Within PET-OMat-S (machine-learned potential), AlW5 in C2/m is found to have an energy of formation of 0.0 eV per atom.
Ta3CN2 in Amm2 was studied in DFT (r2SCAN), where its volume equals 12 Å³ per atom.
GaPdRh2Sc4 in R-3m was studied in DFT (r2SCAN), where its energy of formation equals -0.9 eV per atom.
TiAgS2 in P6_3/mmc was studied in DFT (r2SCAN), where its states at the Fermi level equals 0.42 per eV per atom.
Within DFT (r2SCAN), SrCaSi in F-43m is found to have a volume of 34 Å³ per atom. Measurements on SrCaSi (Pnma) find a volume of 30.63 Å³/atom (diffraction).
Within DFT-LDA, ordered Cd0.8Zn0.2S in I-4m2 ((001) plane strained biaxially by -1.6%) is found to have a volume of 23 Å³ per atom.
Within r2SCAN+rVV10, Nb2TaGa2S6 in R32 is found to have a states at the Fermi level of 0.25 per eV per atom.
SnNiCuAu in Ama2 was studied in DFT (r2SCAN), where its energy of formation equals 0.0 eV per atom.
A (101)-oriented surface of SnPbSe2 in P4/nmm (t_film = 8.0 Å) was studied in HSE03, where its computed smallest direct gap equals 1.148 eV.
CrPt2Se6 in C2/m was studied in r2SCAN+rVV10, where its rms displacement at 298 K (Pt, a) equals 0.093 Å, its rms displacement at 298 K (Pt, b) equals 0.081 Å, its rms displacement at 298 K (Pt, c) equals 0.089 Å, its rms displacement at 298 K (Cr, a) equals 0.107 Å, its rms displacement at 298 K (Cr, b) equals 0.104 Å and its rms displacement at 298 K (Cr, c) equals 0.103 Å.
I4/mmm MoSi2(101) on Pmn21 AgCd2GaS4(010) was studied in r2SCAN+rVV10 with HSE06 band edges (remark: this method failed a lab check: a barrier's change between two metals on one substrate), where its electron barrier equals 0.61 eV and its hole barrier equals 1.61 eV.
P4/nmm SrHCl(001) on P42/mnm SnO2(110) was studied in r2SCAN+rVV10, where its work of separation equals 0.612 J/m², its shortest distance across equals 2.57 Å and its interface dipole equals -0.553 eV.
Within DFT (r2SCAN), In4PtIrSc2 in Amm2 is found to have a permittivity at 633 nm (ε1) of 1.2 and a permittivity at 633 nm (ε2) of 25.
A sheet of BiSb3Te6 in Pm (1 layer) was studied in DFT-LDA, where its computed band gap equals 0.7 eV. Experimentally, bulk BiSb3Te6 (alloy, R-3m) has a band gap of 0.17 eV (FTIR absorption edge).
The (100) surface of AgGaS2 in Pna21 (ending in S over Ag) was studied in DFT (r2SCAN), where its surface energy equals 0.4 J/m².
Within hybrid DFT (HSE06), ringwoodite (Mg2SiO4) is found to have a computed widest gap near the Fermi level of 6.995 eV and a computed gap between filled and empty levels of 6.995 eV. Experiment gives Mg2SiO4 (forsterite, Pnma) a band gap of 8.7 eV (300 K, normal-incidence specular reflectance).
Within r2SCAN+rVV10, AgYBaTe2S in Cmcm is found to have a rms displacement at 298 K (Y, a) of 0.088 Å, a rms displacement at 298 K (Y, b) of 0.099 Å, a rms displacement at 298 K (Y, c) of 0.101 Å, a rms displacement at 298 K (Te, a) of 0.099 Å, a rms displacement at 298 K (Te, b) of 0.095 Å and a rms displacement at 298 K (Te, c) of 0.096 Å.
NpIn2LiBr6 in P2_1/c was studied in r2SCAN+U, where its net moment equals 0.4 μB per atom.
Ni6Nb3Ta4 in R-3m was studied in DFT (r2SCAN), where its energy of formation equals -0.2 eV per atom.
A (100)-oriented surface of C10H20CaN2O8S2 in P-1 (O-terminated, with H (out of OH), a half-occupied layer of H, S, C, H, O (out of OH), 2 H, O, C and H beneath, from the bulk band edges) was studied in r2SCAN+rVV10, where its surface ionization energy equals 8.1 eV.
Sn2OIF in Cccm (gap: HSE06, wavelength: 248, period: 100, width: 30, height: 150) was studied in Meep, on r2SCAN with the gap of HSE06, where its wire-grid extinction ratio at 248 nm equals 44.9 dB and its wire-grid transmittance at 248 nm equals 40 %.
Within DFT (r2SCAN), Bi2InPd8 in Immm is found to have a mean Bader charge (Pd) of -0.25 e, a mean Bader charge (In) of 0.83 e and a mean Bader charge (Bi) of 0.59 e.
Within r2SCAN+SOC, V_{La}^{0} (next to 4 Ga and 4 Zn) in GaZn2La3 in Cmmm (24 atoms per supercell, pure elements as reference) (remark: doubtful: it includes the strain energy of another functional's geometry) is found to have a defect formation energy of 1.4 eV.
Hf4ZrNi5 in P4/mmm was studied in PET-OMat-S (machine-learned potential), where its energy of formation equals -0.4 eV per atom.